DFT results

Crystal	Symmetry	observed	Functional	Bulk modulus [GPa]
Sc5Co4Ru	P4/mmm	-	r2SCAN	107
SrPbCdO2Br2	Cm, monoclinic	-	r2SCAN	40
SrLa2Te4	Cmcm	-	r2SCAN+rVV10	41
Ni3InSnS2	R-3m, rhombohedral	-	r2SCAN	80
pseudowollastonite-type strontium metasilicate	-	SrSiO3 (Pm-3m): bulk modulus 211 GPa (diamond-anvil cell P-V data)	r2SCAN	80
NaLi2AsO4	Pmn2_1, orthorhombic	-	r2SCAN	62
scandium digermanide (ScGe2)	Cmcm, orthorhombic	-	r2SCAN	86
Ca4Rh7Bi6	Im-3m, cubic	-	r2SCAN	97
Li4NCl	R-3m, rhombohedral	-	r2SCAN	43
Ta4NiAl	I422	-	r2SCAN	206
Fe4Al9	I4/mmm	-	r2SCAN	121
InGa7As8	F-43m	-	r2SCAN	70
Mn2Co21B6	Fm-3m, cubic	-	r2SCAN	201
KNbTe2	R-3m	-	r2SCAN	34
La3YS4	Cmmm	-	PET-OMAD-S (machine-learned potential)	78
C4H12CaO10	P-1	-	r2SCAN+rVV10	38